{"compound": "tetragonal YTaRh₂", "space_group": "P4/mmm", "method": "r2SCAN meta-GGA", "colour parameter L*": 75, "a*": 0.00, "b*": 2, "chroma (C*_ab)": 2}
{"compound": "cubic pyrochlore Y₂Ge₂O₇", "method": "HSE06 hybrid DFT", "volume per atom [Å^3/atom]": 11.0, "lab value": "Y2Ge2O7 (P43212): volume 13.01 Å³/atom (295 K, diffraction)"}
{"compound": "orthorhombic Ca₂NiCoN₂", "space_group": "Pmmm", "method": "r2SCAN meta-GGA", "asymptotic Curie temperature [K]": -690}
{"compound": "rhombohedral Sc₃S₂", "space_group": "R3̄m", "method": "r2SCAN meta-GGA", "11 component of the elastic stiffness tensor in Voigt notation [GPa]": 166, "12 component of the elastic stiffness tensor in Voigt notation [GPa]": 37.3, "13 component of the elastic stiffness tensor in Voigt notation [GPa]": 58.1, "33 component of the elastic stiffness tensor in Voigt notation [GPa]": 159, "44 component of the elastic stiffness tensor in Voigt notation [GPa]": 44.9, "14 component of the elastic stiffness tensor in Voigt notation [GPa]": -23.9}
{"compound": "PtN2", "space_group": "Pa-3", "system": "-0.8% biaxial strain in the (001) plane", "method": "DFT (PBEsol)", "computed lowest direct band-gap energy E_dir [eV]": 1.909}
{"compound": "stannite Cu₂ZnSnSe₄", "method": "r2SCAN meta-GGA", "Cu 3d partial density of states at the Fermi level per eV per Cu atom": 0.007, "Zn 3d partial density of states at the Fermi level per eV per Zn atom": 0.00, "Sn 5s partial density of states at the Fermi level per eV per Sn atom": 0.00, "Sn 5p partial density of states at the Fermi level per eV per Sn atom": 0.00, "Se 4p partial density of states at the Fermi level per eV per Se atom": 0.004}
{"compound": "orthorhombic Cu₆Zn₅Al", "space_group": "Cmmm", "method": "r2SCAN meta-GGA", "imaginary part of the interband dielectric function at 0.5 eV": 25, "imaginary part of the interband dielectric function at 0.75 eV": 6.2, "imaginary part of the interband dielectric function at 1 eV": 2.5, "imaginary part of the interband dielectric function at 1.25 eV": 1.3, "imaginary part of the interband dielectric function at 1.5 eV": 0.87, "imaginary part of the interband dielectric function at 2 eV": 1.3}
{"compound": "IrAlSi6", "space_group": "R-3", "method": "r2SCAN meta-GGA", "density [g/cm³]": 4.80, "cohesive energy (E_coh) [eV/atom]": 4.69, "total DOS at the Fermi energy [per eV per atom]": 0.26}